Calculated properties

When AgPtAsO₆ (space group #163) is calculated with DFT-r2SCAN (remark: without LO-TO splitting), the top optical phonon is 674 cm-1.
When RbBaCl3 (space group R3c) is calculated with DFT-HSE06, the computed band gap is 6.51 eV.
When Fr2PtI6 (space group Fm-3m) is calculated with r2SCAN with spin–orbit coupling, the valence spin splitting is 0.00 meV, the valence spin splitting coefficient α is 0.00 eV Å, the conduction spin splitting is 0.00 meV and the conduction spin splitting coefficient α is 0.00 eV Å.
We ran DFT-r2SCAN on SrMg5Ge3 (space group Cmcm) and found that its nearest neighbours (Mg–Ge) is 2.67 Å, its nearest neighbours (Mg–Mg) is 2.85 Å and its nearest neighbours (Sr–Ge) is 3.34 Å.
When hexagonal WC(101̄0)/tetragonal Cu₂CdSiTe₄(001) is calculated with r2SCAN+rVV10 (remark: this method failed a lab check: work of separation), the work of separation is 0.978 J/m².
When BaIn2Br6 (space group R3) is calculated with r2SCAN with spin–orbit coupling, the r2SCAN gap with the coupling is 2.36 eV.
When CoPd₇Be₈ (space group #221) is calculated with DFT-r2SCAN, the computed band gap is 0.00 eV.
We ran DFT-r2SCAN on Ce2Ni2Sn (space group Immm) and found that its energy of formation is -0.50 eV/atom.
Measurements on FePt (P4/mmm) find a formation enthalpy of -0.2384 eV/atom (high-temperature direct synthesis calorimetry). When iron platinum (space group #221) is calculated with DFT-PBEsol (remark: not the ground state), the energy of formation is 0.00 eV/atom.
When LiLaAg2 (space group R-3m) is calculated with PET-OMAD-S (machine-learned potential), the lowest optical phonon at the zone centre (negative if imaginary) is 90.35 cm⁻¹.
When BaGeAs₂ (space group #122) is calculated with r2SCAN+rVV10, the vibrational free energy (50 K) is 24 meV/atom, the vibrational free energy (100 K) is 18 meV/atom, the vibrational free energy (200 K) is -8 meV/atom, the vibrational free energy (298 K) is -45 meV/atom, the vibrational free energy (600 K) is -202 meV/atom and the vibrational free energy (1000 K) is -470 meV/atom.
When Zr₆Ru₅Zn (space group #71) is calculated with DFT-r2SCAN, the states at the Fermi level is 0.34 per eV per atom.
When KBiCl₄ (space group #2) is calculated with DFT-r2SCAN, the electronic permittivity by r2SCAN is 3.55.
When a sheet of ZrS2Br2 (space group P-1) (4 layers) is calculated with r2SCAN+D3(BJ), the cleavage energy is 0.24 J/m2.
We ran DFT-r2SCAN on Ca₂Pt₄Zn₃Al (space group #115) and found that its electrons per atom (filled shells, Pt 5d) is 9.3, its band centre from the Fermi level (filled shells, Pt 5d) is -3.34 eV, its electrons per atom (filled shells, Zn 3d) is 10, its band centre from the Fermi level (filled shells, Zn 3d) is -7.30 eV, its electrons per atom (filled shells, Al 3p) is 2.5 and its band centre from the Fermi level (filled shells, Al 3p) is -3.71 eV.
When Fr₃TlAs (space group #63) is calculated with r2SCAN+rVV10, the unscreened plasma energy of free electrons is 1.84 eV, the least unscreened plasma energy over polarisations is 1.27 eV, the lowest plasmon is 4.52 eV, the width of clear window above plasmon is 0.00 eV, the sunlight absorbed by an opaque piece is 70 % and the daylight through a 10 nm film is 55 %.
When Ti₃InN (space group #221) is calculated with PBEsol+DMFT, the largest lasting moment of a d shell in the paramagnet is 0.270 μB, the largest instantaneous moment of a d shell is 1.623 μB and the mass enhancement of the quasiparticles is 1.346.
We ran r2SCAN+rVV10 on AuBiSb (space group #5) and found that its mean Bader charge (Au) is -0.50 e, its mean Bader charge (Bi) is 0.30 e and its mean Bader charge (Sb) is 0.21 e.
We ran DFT-r2SCAN on Ra₂ZnIrO₆ (space group #225) and found that its mean Bader basin volume (Ra) is 23.4 Å³, its mean Bader basin volume (Zn) is 8.9 Å³, its mean Bader basin volume (Ir) is 10.5 Å³ and its mean Bader basin volume (O) is 12.1 Å³.
We ran r2SCAN+D3(BJ) on titanium(IV) selenide (space group #186) (ε_biax = -1.6% in the (0001) plane) and found that its lowest optical phonon at the zone centre (negative if imaginary) is 22.70 cm⁻¹.
When Fr₂KGdCl₆ (space group #225) is calculated with r2SCAN+rVV10, the magnetisation is 0.23 T.
We ran DFT-PBEsol on Sc₂In₂GaN₅ (space group #160) and found that its static permittivity is 48.2.
When free holes in Y₄C₃ (space group #220) is calculated with HSE06 with spin–orbit coupling, the Seebeck coefficient at 300 K (doping 1e+18 per cm³) is 432 μV/K, the Seebeck coefficient at 300 K (doping 1e+19 per cm³) is 242 μV/K, the Seebeck coefficient at 300 K (doping 1e+20 per cm³) is 88 μV/K and the Seebeck coefficient at 300 K (doping 1e+21 per cm³) is 23 μV/K.
When La₃YCo (space group #12) is calculated with DFT-r2SCAN, the states at the Fermi level is 1.01 per eV per atom.
When gallium monoselenide (space group #12) (temperature: 300 K) is calculated with r2SCAN+rVV10, the median free path (heat carriers) is 62 nm, the median speed (heat carriers) is 1.8 km/s and the median lifetime (heat carriers) is 31 ps.
We ran HSE06 with spin–orbit coupling on free holes in CaBe₂P₂ (space group #164) and found that its Seebeck coefficient at 900 K (doping 1e+18 per cm³) is 589 μV/K, its Seebeck coefficient at 900 K (doping 1e+19 per cm³) is 394 μV/K, its Seebeck coefficient at 900 K (doping 1e+20 per cm³) is 206 μV/K and its Seebeck coefficient at 900 K (doping 1e+21 per cm³) is 79 μV/K.
When Cd₂HgZn₃S₆ (space group #156) (ε_biax = +2% in the (101̄0) plane) is calculated with PET-MAD-S 1.6+D3(BJ) (machine-learned potential), the energy relative to the unstrained cell is 5.550 meV/atom and the mean in-plane stress, positive in tension is 2.011 GPa.
When Ca₃Ga₂Si₃O₁₂ (space group #230) is calculated with DFT-r2SCAN, the mean Bader charge (Ca) is 1.61 e, the mean Bader charge (Ga) is 2.07 e, the mean Bader charge (Si) is 3.30 e and the mean Bader charge (O) is -1.57 e.
We ran r2SCAN+DMFT at 600 K with a fixed double counting, paramagnetic on Ta₄Nb₂MnFe₆H₃ (space group #155) (double counting: fixed, bands: r2scan, kelvin: 600) and found that its paramagnet's gap by DMFT is 0.0 eV and its paramagnet's largest lasting local moment along one axis by DMFT is 0.81 μB.
We ran r2SCAN+SOC on Ti₂WC₂Si (space group #156) and found that its energy of formation is -0.60 eV/atom.
We ran r2SCAN+rVV10 on hexagonal TaSi₂(0001)/orthorhombic LaOS(111) (remark: this method failed a lab check: work of separation) and found that its work of separation is 1.98 J/m².
We ran MACE-MPA-0 (machine-learned potential) on Cd₂Hg₂SeTe₃ (space group #156) and found that its volume is 35.5 Å³/atom.